Calculated properties

Ag2MgGeTe4 [No. 121] by r2SCAN+rVV10 and r2SCAN => mean LO phonon frequency ω_LO 24 meV
Hf3P(0 1 1) surface [No. 63] by DFT-r2SCAN => E_vac − E_F 4.12 eV
amorphous iron-silicon-boron-phosphorus (57 at.% Fe, 20 at.% Si, 5 at.% B and 18 at.% P) by DFT-r2SCAN (remark: a learned potential made the glass) => c_v (harmonic, 100 K) 0.247 J/(g K), c_v (harmonic, 150 K) 0.361 J/(g K), c_v (harmonic, 200 K) 0.430 J/(g K), c_v (harmonic, 250 K) 0.472 J/(g K), c_v (harmonic, 300 K) 0.498 J/(g K), c_v (harmonic, 400 K) 0.528 J/(g K)
TiNb2C2 [No. 15], neutral V_Ti, Ti-rich by DFT-r2SCAN => E_f 4.99 eV
Ra4AsBr4 [C2/m] by r2SCAN+rVV10 => calculated SOC-corrected band gap 0.00 eV
KSc8Se6S6 [P-3m1] by DFT-r2SCAN => mean atomic volume 26.4 Å^3/atom
Th2IrBr2 [No. 166] by r2SCAN+rVV10 => absorptive part of the interband relative permittivity at 0.5 eV 13, absorptive part of the interband relative permittivity at 0.75 eV 16, absorptive part of the interband relative permittivity at 1 eV 9.7, absorptive part of the interband relative permittivity at 1.25 eV 3.2, absorptive part of the interband relative permittivity at 1.5 eV 4.8, absorptive part of the interband relative permittivity at 2 eV 3.3
HfZrCuZn [P4mm] by DFT-r2SCAN => site-projected magnetic moment of Cu 0.08 Bohr magnetons
SmNiGe [No. 62] by DFT-r2SCAN => g(E_F) 0.72 per eV per atom
La2MnScS6 [No. 14] by DFT-r2SCAN => mean atomic volume 22.0 Å^3/atom
YMgNi2Ga2 [No. 164] by DFT-r2SCAN (remark: metallic, and in good metals electrons carry most of the heat) => electronic contribution to the thermal conductivity (WF law, PBEsol, 300 K) 29 W m⁻¹ K⁻¹, K/μ 2.33, speed of longitudinal sound waves 5.06 km s⁻¹, transverse elastic wave velocity v_t 2.64 km s⁻¹, mean acoustic wave velocity 2.96 km s⁻¹, Debye temperature (Θ_D) 345 K, amorphous limit of the lattice thermal conductivity 0.88 W m⁻¹ K⁻¹
In4As3P [Pmm2] by HSE06+SOC => ratio of a-axis electrical conductivity to relaxation time at 600 K without doping 0.0095 ×10¹⁸ per Ω m s, ratio of a-axis electrical conductivity to relaxation time at 900 K without doping 0.12 ×10¹⁸ per Ω m s, intrinsic σ/τ along c at 600 K 0.0091 ×10¹⁸ per Ω m s, intrinsic σ/τ along c at 900 K 0.11 ×10¹⁸ per Ω m s
Ca5MgIn4 [No. 123] by DFT-r2SCAN => unscreened Drude plasma energy 5.25 eV, minimum Drude plasma frequency over polarization directions 4.36 eV, lowest plasmon energy 10.44 eV, localised surface plasmon Q factor (−ε_1/ε_2) for 633 nm light 0.57, solar absorptance of an opaque sample 32 %, VLT (10 nm film) 35 %
BaO(100) on Na3Sb(0001) by r2SCAN+rVV10 => work of separation W_sep 0.52 J/m2, smallest cross-interface atomic separation 2.27 Å, dipole-induced potential shift at the interface -0.83 eV
Cu2PSe4(0 0 1) surface [No. 121], outermost layer a half-occupied layer of P, subsurface 2 Se by DFT-r2SCAN => surface energy γ 0.34 J/m2
Na2DyMoO4(PO4) [Ibca] by DFT-r2SCAN => conduction-band effective mass along a 2.6 mₑ, electron m* (∥ c) 4.0 mₑ, electron effective mass along [010] 47 mₑ
ZrAu2 [No. 139] by DFT-r2SCAN => Zr 4d orbital occupancy per atom 3.1, occupied Zr 4d band centre relative to E_F -3.07 eV, Au 5d orbital occupancy per atom 9.6, occupied Au 5d band centre relative to E_F -5.52 eV
potassium tetrachloroborate (KBCl4) [No. 11] by r2SCAN+rVV10 => E_f -1.58 eV atom⁻¹
VCo2Al [Fm-3m] by BLYP => D(E) averaged from about 0.2 eV below to about 0.2 eV above E_F 0.503 states/eV per atom, mean carrier speed at the Fermi energy 2.398 10⁵ m/s, spin polarization ratio near the Fermi energy 87.91 %, maximum local spin moment 0.868 Bohr magnetons; vs experiment: ordered moment 0.92 μB (for Co)
Mg2Pd5Te [No. 55] by DFT-r2SCAN => L* 81, CIELAB red-green coordinate a* -2, CIELAB b* (+ yellow, − blue) 5, C* (CIELAB color) 6
magnesium cyanamide (MgCN2) [No. 166], -1.6% uniaxial strain along [11-20] by PET-MAD-S 1.6 (machine-learned potential) => strain energy per atom 1.146 meV atom⁻¹, uniaxial tensile stress (negative in compression) -2.127 GPa
amorphous (Zr0.42Hf0.32Si0.26)O2 by r2SCAN+rVV10 (remark: a learned potential made the glass) => κ_min (Cahill-Pohl, 300 K) 0.97 W m⁻¹ K⁻¹, Cahill-Pohl minimum thermal conductivity at high temperature 1.1 W m⁻¹ K⁻¹, longitudinal sound velocity v_l 5.13 km s⁻¹, transverse speed of sound 2.75 km s⁻¹
(NH4)2VF5 [Pnma] by r2SCAN+U+rVV10 => mean atomic volume 8.0 Å^3/atom; vs experiment: volume 8.23 Å³/atom (93 K, diffraction)
TlSc2IO8 [No. 65] by DFT-r2SCAN => E_f -1.88 eV atom⁻¹
amorphous (Ti0.65Zr0.27Si0.08)O2 by r2SCAN+rVV10 (remark: a learned potential made the glass) => mass per unit volume 4.320 g/cm^3, Young's modulus E 120.869 GPa, average cation coordination number 5.802, mean nearest-neighbour bond distance 1.989 Å, energy of formation ΔE_f -3.353 eV atom⁻¹
titanium dioxide(B) [No. 12], (0 1 0) face, outermost layer TiO2, subsurface TiO2, from the bulk band edges by DFT-r2SCAN => surface ionisation energy 7.60 eV; vs experiment: TiO2 (anatase, I41/amd): surface ionisation energy 7.3 eV (valence band maximum relative to vacuum)
CoPd4Al5(1 0 1) surface [No. 123], 8.7 Å film by DFT-PBEsol => surface energy γ 2.06 J/m2
Co2MnSi(110) on CdF2(110), fit 2 by r2SCAN+rVV10 (remark: this method failed a lab check: work of separation) => work of separation W_sep 1.36 J/m2
Ni3P [I-4] by r2SCAN-L => spin moment at the Ni site 0.00 Bohr magnetons
Co8Pd [No. 139], neutral Pd_Co (next to 11 Co and 1 Pd), 27-atom cell by DFT-PBEsol => D(E) averaged from about 0.4 eV below to about 0.4 eV above E_F 1.062 states/eV per atom, spin polarization ratio near the Fermi energy -61.09 %, maximum local spin moment 1.740 Bohr magnetons
scandium dioxide (ScO2) [No. 12] by DFT-r2SCAN => average electron effective mass 1.80 mₑ
KGdSeS [No. 160] by r2SCAN+rVV10 => mean Gd spin magnetic moment including the spin polarization it induces 7 Bohr magnetons